TlBaBr3 [Cmcm] | r²SCAN+rVV10 | electron band mass: 0.61 m0
Hf3RhFe2Al3 [P-62m] | MACE-MPA-0 (machine-learned potential) | K0: 130 GPa
TaNb2Mo2Rh [I4mm], at 16 GPa | DFT-PBEsol (remark: without LO-TO splitting) | maximum zone-center phonon frequency (no LO-TO splitting): 280 cm⁻¹
verbeekite (palladium diselenide) | DFT-r2SCAN | dE_g/dP: -31.2 meV/GPa | calculated band-gap deformation potential dE_g/d ln V: 1.53 eV | calculated dE_g^dir/d ln V: 4.79 eV | bulk modulus under hydrostatic loading: 49.0 GPa
HfCa2O4 [#55], Hf_Ca | r²SCAN with HSE06 band edges (remark: further charges may be stable) | unpaired electron count at charge +2: 0.00 | unpaired electron count at charge +1: 1
C10H22MnN4O16P4 [P-1], at 2.5 GPa | DFT-HSE06 | calculated band gap Eg: 4.6 eV
Mg2SnSiN4 [I-4] | DFT-HSE06 | calculated direct band gap: 3.751 eV
Y2SrS4 [#62], N_S, 4c site (0.48, 0.25, 0.28) | DFT-HSE06 | (2+/3+) charge transition level above the VBM: 0.32 eV | (2+/3+) charge transition level below the CBM: 2.44 eV
ZrNb2Sn [Cmcm] | DFT-r2SCAN | unscreened Drude plasma energy: 4.09 eV | minimum Drude plasma frequency over polarization directions: 2.55 eV | lowest bulk plasmon energy: 17.85 eV | solar energy absorption of an opaque layer: 42 % | visible light transmission (VLT) through a 10 nm film: 21 % | hyperbolic spectral bandwidth Δ(ħω): 0.00 eV
ScSi4B18C [#12] | r²SCAN + spin-orbit coupling (remark: The undoped crystal's own electrons and holes change the coefficient by 10 μV/K or more up to 10¹⁸ per cm³ at 900 K, and the second set's often at heavier doping and lower temperature too. Those values hang on the gap, and on giving electrons and holes the same relaxation time. r2SCAN usually makes a gap too narrow) | intrinsic σ/τ at 600 K: 0.00018 ×10¹⁸ per Ω m s | intrinsic σ/τ at 900 K: 0.012 ×10¹⁸ per Ω m s
Yb2CN2O2 [P-3m1], S substituting for N, 1 in 8 | rVV10 | N(E) within ~0.4 eV of EF: 0.303 states/eV per atom
Ga13Rh2 [#2] | DFT-r2SCAN | Rh-site Vzz: 4.44 ×10²¹ V/m² | (Vxx − Vyy)/Vzz at the Rh site: 0.49
SrRh12B6 [R-3m] | DFT-r2SCAN | ε″ (interband, 0.5 eV): 88 | ε″ (interband, 0.75 eV): 53 | ε″ (interband, 1 eV): 39 | ε″ (interband, 1.25 eV): 33 | ε″ (interband, 1.5 eV): 31 | ε″ (interband, 2 eV): 21
RbNaO [P4/nmm], electrons | r²SCAN + spin-orbit coupling | absolute Seebeck coefficient S(T = 900 K) at doping level N = 1e+18 cm⁻³: -501 uV/K | absolute Seebeck coefficient S(T = 900 K) at doping level N = 1e+19 cm⁻³: -305 uV/K | absolute Seebeck coefficient S(T = 900 K) at doping level N = 1e+20 cm⁻³: -131 uV/K
C3H9F6N3O2V2 [#17] | r²SCAN+U+rVV10 | total magnetic moment per atom: 0.0 Bohr magnetons per atom
BaAs2O6 [#15], V_As, at (0, 0.69, 0.25), Wyckoff 4e, for the growth condition that minimizes the defect's E_f | r²SCAN with HSE06 band edges | formation energy (charge +1, Fermi level at VBM): 3.33 eV | formation energy (charge 0, Fermi level at VBM): 5.17 eV | formation energy (charge -1, Fermi level at VBM): 7.77 eV | formation energy (charge -2, Fermi level at VBM): 10.70 eV | formation energy (charge -4, Fermi level at VBM): 17.32 eV | formation energy (charge -5, Fermi level at VBM): 20.75 eV
Nb3SeBr4Cl3 [#156] | r²SCAN+rVV10 | Nb-site Vzz: -9.03 ×10²¹ V/m² | (Vxx − Vyy)/Vzz at the Nb site: 0.08 | size of the Nb NMR quadrupolar coupling CQ: 69.9 MHz | highest NQR transition frequency for Nb: 11.6 MHz | Se-site Vzz: -2.36 ×10²¹ V/m² | (Vxx − Vyy)/Vzz at the Se site: 0.00
Zr2UN3 [#164] | DFT-r2SCAN | ΔEf: -1.8 eV atom⁻¹
La2BaS4 [#122] | DFT-HSE06 | calculated Eg (direct): 3.05 eV | mass per unit volume: 5.07 g cm⁻³ | decomposition energy ΔEd (compound minus competing phases): 24 meV atom⁻¹ [expt.: La2BaS4 (Th3P4 type, I-43d): density 5.09 g/cm³ (X-ray density)]
TiNi2Cu [P4/mmm] | DFT-r2SCAN | unit-cell edge length a: 3.040 Å | c lattice constant: 5.195 Å | mass per unit volume: 7.916 g cm⁻³ | average nearest-neighbor distance: 2.503 Å
Zr3TiRh2 [P4mm] | DFT-r2SCAN | N(EF): 0.69 per eV per atom
UCeH2Br4 [#187] | DFT-HSE06 | calculated band gap Eg: 2.4 eV
Sn2Ba3As4 [#15] | r²SCAN+rVV10 | mean atomic volume: 33 Å^3/atom [expt.: Sn2Ba3As4 (P21/c): volume 32.65 Å³/atom (diffraction)]
KSe2Br4 [P1] | r²SCAN+rVV10 | mean atomic volume: 34 Å^3/atom